DFT results

| compound | space group | functional | volume per atom [Å3/atom] | experiment |
|---|---|---|---|---|
| TiAg | Pm3̄m, cubic | r2SCAN meta-GGA | 17 | TiAg (P4/mmm): volume = 17.17 Å³/atom (diffraction) |
| K₃VCl₆ | P2₁/c, monoclinic | r²SCAN+U+rVV10 | 27 | - |
| Sr₂Ga₂Al | C2/m, monoclinic | r2SCAN meta-GGA | 27 | - |
| Rb2Cd3SiAs4 | Cm | r²SCAN+rVV10 | 28 | - |